Computed values

CrIrPd2 (P4/mmm) by r2SCAN + spin-orbit coupling => orbital moments (spins along c, Cr) 0.061 μB
Ta2Se (P4/nmm) by r2SCAN+rVV10 => mean linear thermal expansion at 300 K 10.8 ppm/K, fully quasi harmonic thermal expansion at 300 K 11.9 ppm/K, electrons part of thermal expansion 0.4 ppm/K, mean Gruneisen parameter at 300 K 0.93, thermal pressure at 300 K 2.0 MPa/K, zero point swelling 0.32 % of volume
CsRbTl2Cl8 (I-4) by r2SCAN+rVV10 => electrons per atom (filled shells, Tl 6p) 1.3, electrons per atom (filled shells, Cl 3p) 5.5, band centre from the valence band top (filled shells, Cl 3p) -0.83 eV
Ac2ScCrO6 (P21/c) by r2SCAN+U => electrons per atom (filled shells, Sc 3d) 1.2, band centre from the valence band top (filled shells, Sc 3d) -3.50 eV, electrons per atom (filled shells, Cr 3d) 4.1, band centre from the valence band top (filled shells, Cr 3d) -2.10 eV, electrons per atom (filled shells, Ac 6d) 1.1, band centre from the valence band top (filled shells, Ac 6d) -3.38 eV
CaTc2O8 (P-3m1) by HSE => calculated layer band gap 4.99 eV
β-InSe (P63/mmc) by HSE06+D3 => calculated band gap 1.20 eV; vs expt.: band gap 1.34 eV (12 K, photoluminescence)
Cu2Ga3 (P-3m1), +0.75% uniaxial strain along [0001] by LDA (VWN) => density of states within about 0.2 eV of the Fermi level 0.378 states/eV per atom
KAuSe2 (P4/mbm) by r2SCAN+rVV10 => bulk modulus 28 GPa
CdSrMgMoO6 (F-43m) by r2SCAN+D3(BJ) => calculated smallest direct gap 1.002 eV
CaTi(BO3)2 (R-3) by r2SCAN shifted to the HSE06 gap => refractive index at 589 nm (across c) 1.97, refractive index at 589 nm (along c) 1.86
V2O5 (Cmcm), vanadium-site Mo by r2SCAN+rVV10 with HSE06 band edges => emission width at 300 K (hole capture at charge 0) 0.41 eV
Y3ScO6 (Ia-3) by r²SCAN => highest polar longitudinal frequency 634 cm-1
Ca2CdPBi (Cmc21), -2.25% uniaxial strain along [100], other dimensions held by HSE => calculated band gap 0.71 eV
ZnBeSe2 (Pna21) by r²SCAN => shear modulus 40.7 GPa, Young's modulus 103 GPa, Poisson ratio 0.26, density 4.88 g/cm³, hydrostatic bulk modulus 71.8 GPa, universal anisotropy index 0.19
Mg14NbSn (Amm2) by r²SCAN => volume 21.9 Å³/atom
Hf2ZnGe4 (Cmcm) by r²SCAN => states at the Fermi level 0.20 per eV per atom